Simulation summary

We ran r2SCAN on A15 GaCr₃ and found that its heat of formation is -0.01 eV per atom. In experiments on it, the formation enthalpy is -47.2 kJ/mol (powder, 298 K, direct synthesis calorimetry). We ran MACE-MPA-0 (machine-learned potential) on rhombohedral ZnAu₂Sb (R3m) and found that its heat of formation is -0.08 eV per atom. When orthorhombic Li₂GeTe₃ (Imm2) is calculated with BLYP, the heat of formation is -0.61 eV per atom. We ran r2SCAN on tetragonal Ti₂Si₂AsTe (P4mm) and found that its heat of formation is -0.65 eV per atom.